compound, symmetry, system, observed, method, remark, result
high-temperature hexagonal barium aluminate, -, -, -, r²SCAN, -, electron Fröhlich coupling constant 3.69; electron polaron binding energy E_p 156 meV; polaron effective mass m*_p (electron) 1.1 m_0; average LO phonon energy 40 meV
MoWCl6Br2, Imm2, -, -, HSE06, doubtful: it includes the strain energy of another functional's geometry, enthalpy of formation -0.83 eV atom⁻¹
orthorhombic BaRuSb2, Cmcm, 121Sb Mössbauer effect, -, r2SCAN+rVV10, -, average Mössbauer isomer shift (IS) referenced to InSb 0.41 mm/s
zircon-type terbium vanadate, -, -, -, r²SCAN, -, ratio of bulk to shear moduli (K/G) 2.69; longitudinal wave velocity 6.14 km/s; transverse wave speed c_T 3.06 km/s; average sound speed v_avg 3.44 km/s; Debye temperature 430 K; minimum lattice thermal conductivity 1.2 W/m·K
rock salt zirconium nitride, -, -1.5% uniaxial strain along [111], unstrained ZrN (Fm-3m): volume 11.99 Å³/atom (diffraction), PET-OMAD-S (machine-learned potential), -, mean atomic volume 11.7 A^3/atom
Zr3Al, Pm-3m, -, -, r²SCAN, -, absorption cross section per unit volume of a small sphere in water from 400 to 700 nm 13 μm²/μm³; absorption cross section per unit volume of a small sphere in water from 700 to 1350 nm 4.2 μm²/μm³
monoclinic Nd2Ti4O11, C2/c, -, -, r²SCAN, -, enthalpy of formation -3.51 eV atom⁻¹
orthorhombic SmSeCl, Pmmn, -, -, r2SCAN+rVV10 shifted to the HSE06 gap, -, refractive index extrapolated to infinite wavelength 2.20; ion-clamped dielectric constant 4.85; refractive index at a wavelength of 589 nm 2.32; optical birefringence (λ → ∞) 0.268; 589 nm birefringence 0.356; Abbe number (ν_d) 13
monoclinic CsCdRuBr6, C2, -, -, r2SCAN+rVV10, -, Curie temperature 4.2 K; T_MF 9.9 K; Weiss temperature 9.9 K; energy span of the magnon dispersion 9.8 meV
trigonal In5GaP5As, P3m1, -1% biaxial strain in the (11-20) plane, -, GFN1-xTB (tight binding), -, lowest zone-center optical phonon frequency (negative if imaginary) 22.45 cm^-1
monoclinic CaAg2Au, P21/c, -, -, r²SCAN, -, mean atomic volume 21.1 A^3/atom
Sm3Tb(PO4)4, Cm, -, -, r²SCAN, -, m_e* 2.10 m_0